DFT results

Formula & Symmetry & System & Theory & Remark & Result & experimental value \\
\hline
C10H21ClN2O & No. 4 & - & HSE06 hybrid DFT & - & calculated direct gap Eg^dir 4.03 eV; bandgap calculated with spin–orbit coupling (SOC) 4.03 eV & - \\
CoIrMgSn & No. 216 & - & vdW-DF-cx & - & total magnetic moment per atom 0.06 Bohr magnetons per atom & - \\
Ba2GeO4 & No. 11 & - & r2SCAN meta-GGA & without LO-TO splitting & highest-frequency Γ mode without LO–TO splitting 733 cm-1 & - \\
Co4Cr3Zn & No. 166 & - & DFT (PBEsol) & - & lowest zone-center optical phonon frequency (negative if imaginary) 129.0 cm-1 & - \\
O3W & No. 113 & - & HISS & - & V/N 13.6 Å³/atom & O3W (P21/c): volume = 13.22 Å³/atom (diffraction) \\
Al3AsInSb3 & No. 1 & substitutional phosphorus impurity at the arsenic site, 1 in 4 & DFT (PBEsol) & - & ΔE_sub -0.07 eV & - \\
Ga2Pt2RhSnY3 & No. 38 & - & r2SCAN meta-GGA & - & Y 4d partial density of states at the Fermi level per eV per Y atom 0.77; Rh 4d partial density of states at the Fermi level per eV per Rh atom 0.55; Pt 5d partial density of states at the Fermi level per eV per Pt atom 0.17; Ga 4s partial density of states at the Fermi level per eV per Ga atom 0.027; Ga 4p partial density of states at the Fermi level per eV per Ga atom 0.73; Sn 5s partial density of states at the Fermi level per eV per Sn atom 0.028 & - \\
zirconium hafnium barium scandium oxide glass (Zr0.55Hf0.21Ba0.17Sc0.07O1.795) & - & - & r²SCAN+rVV10 & a learned potential made the glass & average Z*(Ba) 2.83 e; average Z*(Hf) 4.76 e; average Z*(O) -2.50 e; average Z*(Sc) 3.75 e; average Z*(Zr) 4.96 e & - \\